Simulation summary

Pd₂AuZn₃ (P4/mmm), at 2.5 gigapascals | PET-MAD-S 1.6 (machine-learned potential) | lowest Γ-point phonon frequency excluding acoustic modes (imaginary reported as negative): 62.20 cm⁻¹
HfAl₇ (Fm-3m) | hybrid DFT (HSE06) | lowest Γ-point phonon frequency excluding acoustic modes (imaginary reported as negative): 78.92 cm⁻¹
PtNi₄ (I4/m), uniaxially strained by -4.5% along [110], zero transverse strain | DFT (r2SCAN) | lowest Γ-point phonon frequency excluding acoustic modes (imaginary reported as negative): 167.0 cm⁻¹
Sn₂PbSi (P-6m2), under uniaxial strain of -3% in the [0001] direction | HSEsol | lowest Γ-point phonon frequency excluding acoustic modes (imaginary reported as negative): 18.60 cm⁻¹
delafossite AgInO₂, under uniaxial strain of +1% in the [11-20] direction | DFT (r2SCAN) | lowest Γ-point phonon frequency excluding acoustic modes (imaginary reported as negative): 81.93 cm⁻¹
AlN (R3m), under uniaxial strain of +1.6% in the [0001] direction | DFT-PBEsol | lowest Γ-point phonon frequency excluding acoustic modes (imaginary reported as negative): 134.7 cm⁻¹ | directionally averaged lattice thermal conductivity κL at 300 K: 196.3 W/mK | lattice thermal conductivity perpendicular to the c axis at 300 K: 218.8 W/mK | average κL at 300 K (isotopically pure): 196.5 W/mK [measured: unstrained AlN (hexagonal, P63mc): thermal conductivity = 285 W/(m K); unstrained AlN (wurtzite, P63mc): thermal conductivity = 2.85 W/(cm K), or 285 W/(m K) (300 K, highest measured value)]
Cs2KIrO6 (Fm-3m) | MACE-MPA-0+D3(BJ) (machine-learned potential) | lowest Γ-point phonon frequency excluding acoustic modes (imaginary reported as negative): 50.95 cm⁻¹
Hf₅Pd (P4/mmm) | hybrid DFT (HSE06) | lowest Γ-point phonon frequency excluding acoustic modes (imaginary reported as negative): 53.52 cm⁻¹
CaCdO₂ (R-3m) | DFT-PBEsol | lowest Γ-point phonon frequency excluding acoustic modes (imaginary reported as negative): 129.2 cm⁻¹ | average high-frequency dielectric constant: 4.769 | lattice thermal conductivity perpendicular to the c axis at 300 K: 8.706 W/mK | directionally averaged long-wavelength refractive index: 2.184 | birefringence Δn (ne − no): -0.047
HfTiGe (P4/nmm) | PET-MAD-S 1.6 (machine-learned potential) | lowest Γ-point phonon frequency excluding acoustic modes (imaginary reported as negative): 81.77 cm⁻¹
Ti2N2O (I4/mmm) | DFT-PBEsol | lowest Γ-point phonon frequency excluding acoustic modes (imaginary reported as negative): 201.5 cm⁻¹
AlP (P42/mnm), +3% biaxial strain in the (100) plane, other dimensions held | DFT (r2SCAN) | lowest Γ-point phonon frequency excluding acoustic modes (imaginary reported as negative): 68.73 cm⁻¹ | average high-frequency dielectric constant: 7.186 | directionally averaged long-wavelength refractive index: 2.681 [measured: unstrained AlP (F-43m): electronic permittivity = 7.54; unstrained AlP (zincblende, F-43m): refractive index = 3 (at 500 nm)]
NbZn₂Ga (P4/mmm), under uniaxial strain of -1.5% in the [100] direction | PET-OMat-S (machine-learned potential) | lowest Γ-point phonon frequency excluding acoustic modes (imaginary reported as negative): 138.7 cm⁻¹
beta-MoGe2 (I4/mmm), +1.6% uniaxial strain along [001] | DFT (r2SCAN) | lowest Γ-point phonon frequency excluding acoustic modes (imaginary reported as negative): 185.3 cm⁻¹
KLuS₂ (R-3m), in the unit cell of KInS₂ | PET-OMAD-S (machine-learned potential) | lowest Γ-point phonon frequency excluding acoustic modes (imaginary reported as negative): 97.24 cm⁻¹
InGa₂TeSe₂ (P3m1) | PET-OMAD-S+D3(BJ) (machine-learned potential) | lowest Γ-point phonon frequency excluding acoustic modes (imaginary reported as negative): 19.18 cm⁻¹
YHfPdCu (F-43m) | HISS | lowest Γ-point phonon frequency excluding acoustic modes (imaginary reported as negative): 33.37 cm⁻¹
WCuPtNi (I-4m2) | DFT-PBEsol | lowest Γ-point phonon frequency excluding acoustic modes (imaginary reported as negative): 131.2 cm⁻¹ | ab-plane electron-phonon resistivity at 300 K: 23.40 μΩ-cm | phonon-induced electrical resistivity in the c direction at 300 K: 101.2 μΩ-cm | electron-phonon coupling parameter: 0.360 | electronic mean free path ℓ at 300 K: 3.901 nm
CuSi2P3 (Imm2) | DFT (r2SCAN) | lowest Γ-point phonon frequency excluding acoustic modes (imaginary reported as negative): 97.47 cm⁻¹ | directionally averaged lattice thermal conductivity κL at 300 K: 29.74 W/mK | average κL at 300 K (isotopically pure): 30.23 W/mK
NiAsTe (Pmn2₁) | hybrid DFT (HSE06) | lowest Γ-point phonon frequency excluding acoustic modes (imaginary reported as negative): 90.91 cm⁻¹
SrIrSi (P4/nmm) | HSE12s | lowest Γ-point phonon frequency excluding acoustic modes (imaginary reported as negative): 96.93 cm⁻¹
Y₃H₃I₂ClBr₃ (Cm), in the unit cell of Ac₃H₃I₂ClBr₃ | PET-OMat-S+D3(BJ) (machine-learned potential) | lowest Γ-point phonon frequency excluding acoustic modes (imaginary reported as negative): 63.71 cm⁻¹
Ga₇AlAs₇Sb (R3m) | PET-MAD-S 1.6+D3(BJ) (machine-learned potential) | lowest Γ-point phonon frequency excluding acoustic modes (imaginary reported as negative): 29.45 cm⁻¹ | directionally averaged lattice thermal conductivity κL at 300 K: 22.84 W/mK | lattice thermal conductivity perpendicular to the c axis at 300 K: 27.02 W/mK | c-axis component of the lattice thermal conductivity tensor at 300 K: 14.49 W/mK | average κL at 300 K (isotopically pure): 23.26 W/mK
Rh₅Sn₃ (Cmmm) | PET-MAD-S 1.6 (machine-learned potential) | lowest Γ-point phonon frequency excluding acoustic modes (imaginary reported as negative): 43.90 cm⁻¹
TiNb₆Al (Amm2) | MACE-MPA-0 (machine-learned potential) | lowest Γ-point phonon frequency excluding acoustic modes (imaginary reported as negative): 102.6 cm⁻¹
Ti₄HfC₄ (I4/m) | hybrid DFT (HSE06) | lowest Γ-point phonon frequency excluding acoustic modes (imaginary reported as negative): 152.5 cm⁻¹
CoPS (Pmn2₁), under uniaxial strain of -1% in the [100] direction | DFT-PBEsol | lowest Γ-point phonon frequency excluding acoustic modes (imaginary reported as negative): 198.5 cm⁻¹
RbBr3 (P-1), on the lattice of KBr3 | DFT-PBEsol | lowest Γ-point phonon frequency excluding acoustic modes (imaginary reported as negative): 16.49 cm⁻¹
Mo₂RuIr₅Al₄ (I4/mmm), under uniaxial strain of -1.6% in the [100] direction | DFT (r2SCAN) | lowest Γ-point phonon frequency excluding acoustic modes (imaginary reported as negative): 99.63 cm⁻¹
SrCu₂Te₂ (I4/mmm), uniaxially strained by +2.4% along [100], zero transverse strain | BLYP | lowest Γ-point phonon frequency excluding acoustic modes (imaginary reported as negative): -31.65 cm⁻¹
Ga₆N₂P₃As (P3m1) | MACE-MPA-0 (machine-learned potential) | lowest Γ-point phonon frequency excluding acoustic modes (imaginary reported as negative): 40.42 cm⁻¹
ZrCrN (P4/nmm) | PET-OMat-S (machine-learned potential) | lowest Γ-point phonon frequency excluding acoustic modes (imaginary reported as negative): 119.0 cm⁻¹